CrTeSe4 (C2/m), calculated at 600 K by r2SCAN+rVV10 -> frequency ω at which the normalized cumulative κL of 100 nm grains reaches 50% 58 1/cm, frequency ω at which the normalized cumulative κL of 100 nm grains reaches 90% 110 1/cm
MoCo2Rh (Cmcm) by r2SCAN meta-GGA -> Vzz(Mo) -3.44 ×10²¹ V/m², ηQ(Mo) 0.19, size of the Mo NMR quadrupolar coupling CQ 1.83 MHz, highest ν_NQR(Mo) 0.545 MHz, Vzz(Co) 2.13 ×10²¹ V/m², ηQ(Co) 0.97
RbCeNiSe3 (Cmcm) by r2SCAN+rVV10 -> mean Rb Bader volume 27.6 Å3, mean Ce Bader volume 19.4 Å3, mean Ni Bader volume 14.6 Å3, mean Se Bader volume 34.8 Å3
HgInS (C2/m) by HSE06 hybrid DFT -> computed minimum vertical gap between the valence and conduction bands 1.80 eV, computed band gap including spin-orbit coupling 1.10 eV, computed lowest direct energy gap with spin–orbit effects 1.70 eV
Nb3Rh3Pt2 (Pmmm) by r2SCAN meta-GGA -> plasma frequency 4.52 eV, rms Fermi velocity ⟨v_F²⟩^(1/2) 4.64 ×10⁵ m/s, product of resistivity and mean free path 12.3 ×10⁻¹⁶ Ω m², minimum plasma frequency 3.39 eV, largest principal plasma frequency 5.23 eV, figure of merit ρλ along the optimal transport axis 8.99 ×10⁻¹⁶ Ω m²
D019 Fe3Ga, (10-10)-plane biaxial strain: +1.6% by PBEsol+SOC -> density of states within about 0.2 eV of the Fermi energy 0.707 states/eV per atom, maximum local spin moment 2.218 μ_B, largest orbital moment magnitude on any atom 0.054 μ_B; vs lab value: unstrained Fe3Ga (Fm-3m): ordered moment 2.5 μB (for Fe)
O'-form P2O5, interstitial lithium atom (Li_i), in the growth limit that most favours this defect by r2SCAN+rVV10 with HSE06 band edges -> defect formation energy at the valence band maximum (q = +1) -2.66 eV
LaMg5Rh2 (Immm) by r2SCAN meta-GGA -> elastic stiffness constant C11 83.4 GPa, elastic stiffness constant C12 49.9 GPa, elastic stiffness constant C13 43.2 GPa, elastic stiffness constant C22 110 GPa, elastic stiffness constant C23 33.5 GPa, elastic stiffness constant C33 104 GPa
K2NiI2Br2 (Fmmm) by r2SCAN+U+rVV10 -> energy above hull (E_hull) 130 meV per atom, density 3.66 g/cm³, formation enthalpy with spin-orbit coupling -1.115 eV per atom
KAg2MnCl8 (P-1) by r2SCAN+U+rVV10 -> 3p-projected electron count per K site in the occupied bands 6.0, band center ε_3p − E_VBM of occupied K states -12.22 eV, 4d-projected electron count per Ag site in the occupied bands 9.5, band center ε_4d − E_VBM of occupied Ag states -3.26 eV, 3d-projected electron count per Mn site in the occupied bands 5.1, band center ε_3d − E_VBM of occupied Mn states -4.02 eV
La2AuAs2O (C2/m), free carriers (electrons) by HSE06 + SOC -> (S²σ/τ)_max at T = 300 K 11 ×10¹⁰ W/(m K² s), (S²σ/τ)_max at T = 600 K 26 ×10¹⁰ W/(m K² s), (S²σ/τ)_max at T = 900 K 39 ×10¹⁰ W/(m K² s)
a-Si0.59Ge0.24Al0.17O1.915 by r2SCAN with HSE06's shift (remark: a learned potential made the glass) -> computed E_Tauc 5.730 eV, real part of the refractive index at 633 nm 1.529
Sc3MgCu4 (R-3m) by r2SCAN meta-GGA -> incompressibility 90 GPa
KPaTeO6 (P-31c) by r2SCAN meta-GGA -> volume per atom 17 Å3/atom
NpO2(IO3) (Pna21) by r2SCAN meta-GGA -> electron effective mass along b 15 m₀, electron effective mass along [001] 17 m₀
amorphous SiO2, Eu on Si's site by HSE06 hybrid DFT (remark: this method failed its lab check; a learned potential made the glass; HSE06 spreads holes too much in silica) -> site-to-site standard deviation of the ε(0/-1) transition level relative to the valence band maximum 0.21 eV, site-to-site standard deviation of the ε(-1/-2) transition level relative to the valence band maximum 0.38 eV
Li8As2Po (Immm) by r2SCAN meta-GGA -> electron DOS effective mass 0.63 m₀, effective density of states for electrons at T = 300 K 1.3e+19 cm^-3, gap to the next-higher conduction band 0.89 eV, effective mass of a hole (m*h) 0.57 m₀, hole DOS effective mass 1.1 m₀, 300 K effective density of valence-band states NV 2.8e+19 cm^-3
(113) Fe5Ni7 surface (P4/mmm) by r2SCAN meta-GGA (remark: on (113), nearest to Fe) -> dissociative adsorption barrier of gas-phase H2 (r2SCAN) 0 eV
Cu2Zn3(AsO4)4 (P1) by r2SCAN shifted to the HSE06 gap -> refractive index extrapolated to infinite wavelength 2.11, electronic part of the relative permittivity (εel) 4.45, index of refraction n for 589 nm light 2.56, Δn (long-wavelength limit) 0.555, Δn(589 nm) 1.255, photon energy at which the direct absorption coefficient reaches 1 μm⁻¹ 2.13 eV
K3BO3 (P63/m), lattice fixed to that of Tl3BO3 by DFT (PBEsol) -> lowest optical phonon frequency at Γ (imaginary shown as negative) 13.58 1/cm, average ε∞ 2.279, mean long-wavelength refractive index 1.510
AuSbCl6 (P-1) by r2SCAN+rVV10 -> band center ε_3p − E_VBM of occupied Cl states -2.62 eV
NiRhAs6 (C2/m) by r2SCAN meta-GGA -> E_f -0.3 eV per atom
K4Fe4(PO4)5 (Cc) by HSE06 hybrid DFT -> computed energy band gap 1.2 eV
Sr2Ag4In3 (Cmce) by r2SCAN meta-GGA -> reflectivity (450 nm) 64 %, reflectivity (550 nm) 70 %, reflectivity (633 nm) 73 %, reflectivity (650 nm) 73 %
Fe(110) in contact with HfO2(111) (baddeleyite type) by r2SCAN+rVV10 with HSE06 band edges -> barrier height ΦBn 1.61 eV
Zr2TiPt4Sb4 (I-42m) by HSE06 hybrid DFT -> computed minimum vertical gap between the valence and conduction bands 1.72 eV, computed band gap including spin-orbit coupling 1.11 eV, computed lowest direct energy gap with spin–orbit effects 1.61 eV
Y2Sc2Sn2C (I4/mmm) by r2SCAN meta-GGA -> DOS at the Fermi level (SOC included) 0.04 per eV per atom
K2TlNpO5 (Immm), 237Np Mössbauer spectrum by r2SCAN meta-GGA -> Np isomer shift relative to NpAl2 -82 mm/s, Np quadrupole coupling constant -97.05 mm/s, Vzz(Np) -49.6 ×10²¹ V/m², ηQ(Np) 0.03
Hf2SiS6 (P-31m) by DFT-LDA (remark: doubtful: it includes the strain energy of another functional's geometry) -> E_mix (ref. SiS2 and HfS2, both P-3m1) 94.83 meV per atom
CaGeO3 perovskite (Pnma) by HSE06+D3 -> c33 368 GPa, c44 141 GPa, c66 157 GPa
Li5NIBr (Imm2) by r2SCAN meta-GGA -> energy above hull (E_hull) 8 meV per atom, cohesive energy 2.93 eV per atom, density 2.82 g/cm³, formation enthalpy with spin-orbit coupling -1.017 eV per atom
Fe2RhPt3 (Cmmm) by r2SCAN meta-GGA -> incompressibility 228 GPa